At the DFT-HSE06 level, calcium titanate (R-3) shows a calculated band gap of 5.4 eV. As measured, CaTiO3 (Pnma) has a band gap of 3.5 eV (powder).
According to DFT-r2SCAN, GeIrSe (P21) (absolute temperature 600 K) has a phonon frequency below which 50% of the heat is carried of 65 cm^-1 and a phonon frequency below which 90% of the heat is carried of 120 cm^-1.
At the r2SCAN+rVV10 level, Cs4HTeCl (I4mm) shows a volume per atom of 43 Å³/atom.
According to r2SCAN+rVV10, TiC (100) [Fm-3m] on top of Mo (100) [Im-3m] has a W_sep of 5.41 J/m^2, a minimum interfacial distance of 2.05 Å and a work function of TiC minus that of Mo of 0.713 eV.
According to r2SCAN+rVV10, ZrSSe (C2/m) has a mean distance between the zirconium site and the 6 closest atoms of 2.629 Å.
At the r2SCAN+U+rVV10 level, Cs3PbMn2Br9 (P-3m1) shows a Mn-site μ_spin magnitude (incl. SOC) of 4.52 Bohr magnetons.
At the DFT-HSE06 level, Gd2Zr2O7 (Ama2) shows a calculated E_g (direct) of 5.32 eV.
According to DFT-r2SCAN, V6CoAs (Pm-3) has a saturation magnetisation μ_0M_s of 0.26 T and a spin polarization at E_F of 38 %.
According to DFT-r2SCAN, the (11-1) surface of TaV5C4 (C2/m) has a work function of 3.6 eV.
According to DFT-r2SCAN, BaNb2F12 (P1) (remark: signs depend on the cell's orientation) has a SHG coefficient d31 of 0.07 pm/V, a SHG coefficient d11 of 0.07 pm/V, a SHG coefficient d12 of -0.04 pm/V and a SHG coefficient d14 of -0.02 pm/V.
According to DFT-HSE06, nickel sulfate (Cmcm) has a calculated band gap of 5.0 eV.
According to DFT-r2SCAN, Ca2Ag12Al5 (R-3m) has a D(E_F) of 0.26 per eV per atom.
At the r2SCAN+rVV10 level, C7H5Br2NO (P212121) shows an electron effective mass m_n* (density of states) of 5.0 m_0, a CB effective density of states at 300 K of 2.8e+20 per cm³, a ΔE to next CB of 0.00 eV, an effective mass of holes of 6.7 m_0, a density-of-states mass m_d* for holes of 5.1 m_0 and a N_V (300 K) of 2.9e+20 per cm³.
At the DFT-r2SCAN level, La2Ru2Sn (C2/c) shows an unscreened Drude ħω_p of 1.99 eV, a lowest bare plasma energy over all polarisations of 1.50 eV, a lowest plasmon energy ħω_pl of 12.02 eV, a solar absorptance of an opaque sample of 43 %, a T_vis of a 10 nm film of 19 % and a width of the hyperbolic frequency range of 0.00 eV.
At the DFT-HSE06 level, KFeCl3 (Pnma) shows a highest Fe on-site moment magnitude within atom-centered spheres of 3.58 Bohr magnetons. In experiments on it, the ordered moment is 4.1 μB (for Fe, 4.2 K, neutron powder diffraction).
At the DFT-HSE06 level, Cu2CdGeSSe3 (Cm) (under 4 GPa) shows a calculated band gap of 1.2 eV.
According to DFT-r2SCAN, ReB2-type ruthenium diboride has a reflectance dip wavelength of 440 nm and a reflectance at the dip of 40 %.
According to DFT-r2SCAN, TlMgGaF6 (Imma) has a Ga 4p orbital occupancy per atom of 0.6, a centroid of the occupied Ga 4p PDOS (E_VBM = 0) of -3.42 eV, a F 2p orbital occupancy per atom of 5.7 and a centroid of the occupied F 2p PDOS (E_VBM = 0) of -1.85 eV.
At the DFT-PBEsol level, Sb6WO12 (R-3) shows a ΔE_f of -1.5 eV/atom.
According to DFT-PBEsol, alpha-zinc pyrovanadate (C2/c) (uniaxial strain ε = -0.5% along [001]) has a strain-induced change in total energy of 0.115 meV atom⁻¹ and a uniaxial stress σ (positive in tension) of -0.548 GPa.
At the DFT-r2SCAN level, K5Eu2Si4O13F (P21/m) shows an average QTAIM atomic volume of K of 19.2 Å³, an average QTAIM atomic volume of Eu of 15.3 Å³, an average QTAIM atomic volume of Si of 2.8 Å³, an average QTAIM atomic volume of O of 17.3 Å³ and an average QTAIM atomic volume of F of 15.5 Å³.
At the DFT-r2SCAN level, a GdB2/Si (111) stack shows an interface energy per unit area of 0.57 J/m^2.
According to DFT-HSE06, the complex formed by Si-site As and Ge-site P in zinc-blende Si0.5Ge0.5 (atomically ordered alloy) (remark: As_Si–P_Ge can rearrange into a lower defect; shallow levels aren't counted) has a minimum stable defect charge q of 0 e.
According to r2SCAN+rVV10, C6H2N3O7Tl (P21/c) has an average QTAIM charge of Tl of 0.90 e, an average QTAIM charge of C of 0.32 e, an average QTAIM charge of O of -0.60 e, an average QTAIM charge of N of 0.34 e and an average QTAIM charge of H of 0.19 e.
At the r2SCAN with HSE06 band edges level, Ta-site Ni in BiTa7O19 (P-6c2) (Wyckoff position 2c at (1/3, 2/3, 0)) (remark: further charges may be stable) shows an E_ZPL (electron capture, initial charge -2) of 2.91 eV, a Franck–Condon relaxation energy on electron trapping by the -2 charge state of 0.93 eV, an average phonon energy ⟨ħω⟩ for electron trapping at a defect of charge -2 of 74 meV, a lower bound on the Huang–Rhys factor S for electron capture in charge state -2 of 12.7, a classical activation energy for non-radiative electron capture by a centre of charge -2 of 1.04 eV and a peak emission energy E_em for electron capture at charge -2 (if radiative) of 1.97 eV.
According to DFT-HSE06, ZnRhTe (F-43m) has a calculated band gap of 0.0 eV.
At the DFT-r2SCAN level, ScCrRh4In2 (P4/mmm) shows a ΔE_f of -0.6 eV/atom.
At the optB88-vdW level, Sr2SnS3 (C2/c) (remark: doubtful: it includes the strain energy of another functional's geometry) shows a ΔE_f of -1.8 eV/atom.
At the DFT-r2SCAN level, ordered Sr0.25Ca0.75Ag (P4/mmm) shows a real part of the dielectric function at 633 nm of -5.2 and an imaginary part of the dielectric function at 633 nm of 11.
According to WC, In substituting for Si in orthorhombic BeSiN2 (Pna21) (1 in 8) (remark: doubtful: the moment doesn't fit the electron count, so bands are partly filled on this k-mesh) has a net spin magnetic moment per cell of 0.898 Bohr magnetons and a largest on-site spin moment of 0.082 Bohr magnetons.
At the DFT-PBEsol level, RbLiTeO4 (I-4) shows a stiffness matrix element C33 of 33.95 GPa, a stiffness matrix element C44 of 9.95 GPa, a Poisson's ratio from the Hill-averaged bulk and shear moduli of 0.265, a polycrystalline longitudinal sound velocity of 3.390 km s⁻¹, a polycrystalline transverse sound velocity of 1.917 km s⁻¹ and a Debye temperature (elastic) of 240.5 K.
At the DFT-r2SCAN level, strontium scandate (Pnma) (absolute temperature 600 K) shows a frequency at which the normalised accumulated lattice thermal conductivity for 100 nm crystallites reaches 50% of 103 cm^-1 and a frequency at which the normalised accumulated lattice thermal conductivity for 100 nm crystallites reaches 90% of 290 cm^-1.